First-principles data

According to r2SCAN with spin–orbit coupling, GaGeAsSe in P3m1 has a valence spin splitting of 41 meV, a valence spin splitting coefficient α of 0.48 eV Å, a conduction spin splitting of 0.00 meV and a conduction spin splitting coefficient α of 0.08 eV Å.
At the PET-MAD-S 1.6 (machine-learned potential) level, Pd2AuSn in Pmmm shows a volume of 17.0 Å³ per atom.
According to r2SCAN, Ba2Au3Sn4Ge in P-4m2 has a unscreened plasma energy of free electrons of 3.67 eV, a least unscreened plasma energy over polarisations of 2.17 eV, a lowest plasmon of 11.26 eV, a plasmonic quality −ε1/ε2 at 633 nm of 0.07, a sunlight absorbed by an opaque piece of 39 % and a daylight through a 10 nm film of 26 %.
At the r2SCAN level, Ti6Si2B in P-62m shows a phonon energy below which half of the resistivity at 77 K lies of 22 meV.
According to r2SCAN, LiHgPO4 in P-421m has a volume of 12.2 Å³ per atom. In the lab, it shows a volume of 12.14 Å³/atom (293 K, diffraction).
At the r2SCAN level, TiCuAl in P-62m shows an interband ε2 (3 eV) of 12 and an interband ε2 (5 eV) of 12.
According to r2SCAN, BaRh2O4 in Pmmn has an elastic constant (C44) of 34.1 GPa, an elastic constant (C55) of 69.9 GPa and an elastic constant (C66) of 18.1 GPa.
At the r2SCAN level, SrMgCu2 in R-3m shows a calculated band gap of 0.00 eV.
According to r2SCAN, SrLa2Ni in R3m has a field gradient Vzz (Sr) of 0.32 ×10²¹ V/m², a field gradient's asymmetry (Sr) of 0.00, a quadrupole coupling size (Sr) of 2.38 MHz, a highest NQR line (Sr) of 0.397 MHz, a field gradient Vzz (Ni) of -1.10 ×10²¹ V/m² and a field gradient's asymmetry (Ni) of 0.00.
At the r2SCAN+U level, Mg2ZnMnO4 in I-42m (at a temperature of 300 K) shows a median free path (heat carriers) of 86 nm, a median speed (heat carriers) of 3.8 km/s and a median lifetime (heat carriers) of 22 ps.
According to r2SCAN, yavapaiite-type BaGe(PO4)2 has an electrons per atom (filled shells, Ba 5p) of 6.0, a band centre from the valence band top (filled shells, Ba 5p) of -10.08 eV, an electrons per atom (filled shells, Ge 4s) of 0.6, a band centre from the valence band top (filled shells, Ge 4s) of -9.65 eV, an electrons per atom (filled shells, Ge 4p) of 1.0 and a band centre from the valence band top (filled shells, Ge 4p) of -6.60 eV.
At the HSE06 level, Y3Mn2Sb3O14 in R-3m shows a calculated band gap of 2.53 eV.
At the HSE06 level, MgCdSn2P2As2 in P1 (+3% uniaxial strain along [100]) shows a calculated band gap of 1.11 eV.
At the PBEsol level, Cu2ZnSnSe4 in I-42m shows a volume of 22.7 Å³ per atom. When it is measured, the volume is 22.93 Å³/atom (diffraction).
At the HSE06 level, Dy3BeCrS7 in P63 (remark: 4f levels left out) shows a calculated least direct gap of 2.11 eV.
At the r2SCAN level, Ni2PdSb6 in P-31m shows a resistivity rise at 300 K of 0.35 % per K, a resistivity at 77 K of 3.8 μΩ cm, a resistivity of 8nm wire along best of three axes at 300 K of 35 μΩ cm, a current weighted mean free path at 300 K of 13 nm, a Drude lifetime at 300 K of 18 fs and an electronic thermal conductivity by Wiedemann Franz at 300 K of 36 W/(m K).
At the r2SCAN level, CaNi4Ge2 in P42/mnm shows an electrons per atom (filled shells, Ni 3d) of 8.9, a band centre from the Fermi level (filled shells, Ni 3d) of -2.01 eV, an electrons per atom (filled shells, Ge 4s) of 1.5, a band centre from the Fermi level (filled shells, Ge 4s) of -9.46 eV, an electrons per atom (filled shells, Ge 4p) of 3.3 and a band centre from the Fermi level (filled shells, Ge 4p) of -3.73 eV.
At the HSE06 level, HgFeBr4 in P-42c shows a calculated band gap of 2.26 eV.
According to r2SCAN with HSE06 band edges, N on O's site in tetragonal BaO2 in I4/mmm has an emission width at 300 K (hole capture at charge -1) of 0.76 eV.
According to WC, RbKC2O2 in Cmcm (remark: doubtful: it includes the strain energy of another functional's geometry) has a formation energy of -0.82 eV per atom.
At the r2SCAN level, Ag2ZnSbS4 in I-4 shows an electrons per atom (filled shells, Ag 4d) of 9.8, a band centre from the Fermi level (filled shells, Ag 4d) of -3.73 eV, an electrons per atom (filled shells, Zn 3d) of 10, a band centre from the Fermi level (filled shells, Zn 3d) of -7.31 eV, an electrons per atom (filled shells, Sb 5s) of 1.7 and a band centre from the Fermi level (filled shells, Sb 5s) of -9.75 eV.
At the HSE06 level, a neutral copper vacancy (V_Cu) in ZrCuGa in Imm2 (24-atom cell, chemical potentials of the pure elements) (remark: doubtful: it includes the strain energy of another functional's geometry) shows a formation energy of 1.57 eV.
At the r2SCAN+rVV10 with dielectric-dependent hybrid r2SCAN band edges level, ZnS(110) (F-43m) grown on Si(110) (Fd-3m) shows a valence offset (film less substrate) of -1.94 eV. When the interface of Si with ZnS is measured, the valence band offset is 0.7 eV (in size, (111) face).
At the r2SCAN level, dilute-limit Sn incorporation in BiTi8O7 in Cmmm (remark: it replaces Bi) shows a heat of solution at saturation of -0.52 eV and a change of volume of -3.4 Å³ per solute atom.
At the r2SCAN+rVV10 level, BaScTe2F in P4/mmm shows a bulk modulus of 56 GPa.
At the r2SCAN level, TiNb3Mo2Al4 in P1 shows a density of 6.394 g/cm³, a mean distance to the nearest neighbour of 2.671 Å, a lattice constant a of 5.308 Å, a lattice constant b of 5.310 Å, a lattice constant c of 6.946 Å and a mean distance from Ti to its 14 nearest neighbours of 2.949 Å.
At the r2SCAN level, KNa2LiH4 in Cmcm shows a field gradient Vzz (K) of 1.22 ×10²¹ V/m², a field gradient's asymmetry (K) of 0.54, a quadrupole coupling size (K) of 1.78 MHz, a highest NQR line (K) of 0.933 MHz, a field gradient Vzz (Na) of 0.048 ×10²¹ V/m² and a field gradient's asymmetry (Na) of 0.42.
At the r2SCAN level, BaMn2Sn2 in I4/mmm shows a quadrupole coupling size (Mn) of 2.25 MHz, a highest NQR line (Mn) of 0.674 MHz, a field gradient Vzz (Sn) of 19.8 ×10²¹ V/m² and a field gradient's asymmetry (Sn) of 0.00.
At the r2SCAN level, Zr6FePd2 in P-62m shows an interband ε2 (0.5 eV) of 141, an interband ε2 (0.75 eV) of 78, an interband ε2 (1 eV) of 44, an interband ε2 (1.25 eV) of 37, an interband ε2 (1.5 eV) of 29 and an interband ε2 (2 eV) of 22.
According to r2SCAN, GeSi in P-6m2 has a mean Bader basin volume (Ge) of 23.2 Å³ and a mean Bader basin volume (Si) of 19.5 Å³.
At the r2SCAN level, Gd2TiO5 in Pnma shows an isochoric specific heat at 298 K of 0.353 J/(g K).
According to r2SCAN+D3(BJ), C4H5NO4Se in P-1 (at the lattice parameters of C4H5NO4S) (remark: doubtful) has a hole mass (harmonic mean over directions) of 3.925 m_e.